Simulation summary

Compound, Space group, observed, Theory, Remark, Result
Y3Al, "Pm-3m, cubic", -, r2SCAN, -, minimum optical phonon frequency ω_min at the Γ point (imaginary modes negative) 115.3 cm-1; mean coefficient of linear thermal expansion at T = 300 K 13.23 ppm/K; average Grüneisen parameter at 300 K 1.337; Cp at 300 K 101.08 J/(mol K); standard entropy at 298.15 K 162.64 J/(mol K)
ZrRu2Si, Fm-3m, -, PBEsol, -, minimum optical phonon frequency ω_min at the Γ point (imaginary modes negative) 219.2 cm-1; mean coefficient of linear thermal expansion at T = 300 K 6.948 ppm/K; average Grüneisen parameter at 300 K 1.932; Cp at 300 K 92.08 J/(mol K); standard entropy at 298.15 K 106.92 J/(mol K)
SrMg5Bi4, "P-3m1, trigonal", -, PBEsol, -, minimum optical phonon frequency ω_min at the Γ point (imaginary modes negative) 34.97 cm-1; mean coefficient of linear thermal expansion at T = 300 K 17.03 ppm/K; average Grüneisen parameter at 300 K 1.440; Cp at 300 K 244.7 J/(mol K); standard entropy at 298.15 K 426.1 J/(mol K)
Ti2SnGeO8, "Cmmm, orthorhombic", -, r2SCAN, -, minimum optical phonon frequency ω_min at the Γ point (imaginary modes negative) 100.6 cm-1; mean coefficient of linear thermal expansion at T = 300 K 5.307 ppm/K; average Grüneisen parameter at 300 K 1.260; Cp at 300 K 217.8 J/(mol K); standard entropy at 298.15 K 183.0 J/(mol K)
CuGaS2 (copper gallium sulfide), "Cc, monoclinic", "CuGaS2 (I-42d): linear thermal expansion coefficient = 7.7 10⁻⁶/K, heat capacity = 89.2 J/(mol K) (single crystal)", PBEsol, doubtful: it relaxed to a cell whose proportions differ from the given one's by over 8%, minimum optical phonon frequency ω_min at the Γ point (imaginary modes negative) 83.70 cm-1; mean coefficient of linear thermal expansion at T = 300 K 7.839 ppm/K; average Grüneisen parameter at 300 K 1.010; Cp at 300 K 90.16 J/(mol K); standard entropy at 298.15 K 117.00 J/(mol K)
WV2, "Fd-3m, cubic", -, PET-OMAD-S (machine-learned potential), -, minimum optical phonon frequency ω_min at the Γ point (imaginary modes negative) 148.0 cm-1; mean coefficient of linear thermal expansion at T = 300 K 7.251 ppm/K; average Grüneisen parameter at 300 K 1.826; Cp at 300 K 68.82 J/(mol K); standard entropy at 298.15 K 84.51 J/(mol K)
Mg3HgSe4, "P-43m, cubic", -, PBEsol, -, "minimum optical phonon frequency ω_min at the Γ point (imaginary modes negative) 38.51 cm-1; relative permittivity εr (electronic contribution, averaged over directions) 6.133; mean coefficient of linear thermal expansion at T = 300 K 3.761 ppm/K; average Grüneisen parameter at 300 K 0.380; Cp at 300 K 186.72 J/(mol K); standard entropy at 298.15 K 298.80 J/(mol K)"
TaNbC2, Pmmn, -, PBEsol, -, minimum optical phonon frequency ω_min at the Γ point (imaginary modes negative) 116.8 cm-1; mean coefficient of linear thermal expansion at T = 300 K 5.311 ppm/K; average Grüneisen parameter at 300 K 1.903; Cp at 300 K 74.44 J/(mol K); standard entropy at 298.15 K 75.48 J/(mol K)
GaAl5As6, Pmm2, -, PBEsol, -, minimum optical phonon frequency ω_min at the Γ point (imaginary modes negative) 60.96 cm-1; mean coefficient of linear thermal expansion at T = 300 K 3.876 ppm/K; average Grüneisen parameter at 300 K 0.517; Cp at 300 K 267.6 J/(mol K); standard entropy at 298.15 K 347.4 J/(mol K)
MoB4, P63/mmc, MoB4 (phase not stated): linear thermal expansion coefficient = 6.5 10⁻⁶/K, r2SCAN, -, minimum optical phonon frequency ω_min at the Γ point (imaginary modes negative) 133.2 cm-1; mean coefficient of linear thermal expansion at T = 300 K 4.213 ppm/K; average Grüneisen parameter at 300 K 1.235; Cp at 300 K 71.75 J/(mol K); standard entropy at 298.15 K 48.475 J/(mol K)
HfAuCuIn, F-43m, -, r2SCAN, -, minimum optical phonon frequency ω_min at the Γ point (imaginary modes negative) 103.3 cm-1; mean coefficient of linear thermal expansion at T = 300 K 12.56 ppm/K; average Grüneisen parameter at 300 K 2.311; Cp at 300 K 100.80 J/(mol K); standard entropy at 298.15 K 180.08 J/(mol K)
NbB2, R-3m, "NbB2 (P6/mmm): linear thermal expansion coefficient = 8 10⁻⁶/K (300 to 1300 K), linear thermal expansion coefficient = 5.51 10⁻⁶/K (polycrystal, in the basal plane, 298 to 1023 K, high-temperature X-ray diffraction), linear thermal expansion coefficient = 8.5 10⁻⁶/K (powder, along c, 300 K, high-temperature X-ray diffraction); NbB2 (hexagonal, P6/mmm): heat capacity = 48 J/(mol K)", PBEsol, -, minimum optical phonon frequency ω_min at the Γ point (imaginary modes negative) 339.2 cm-1; mean coefficient of linear thermal expansion at T = 300 K 4.472 ppm/K; in-plane (⊥ c) coefficient of linear thermal expansion at 300 K 4.457 ppm/K; linear expansion coefficient α∥c at 300 K 4.502 ppm/K; average Grüneisen parameter at 300 K 1.122; Cp at 300 K 53.82 J/(mol K)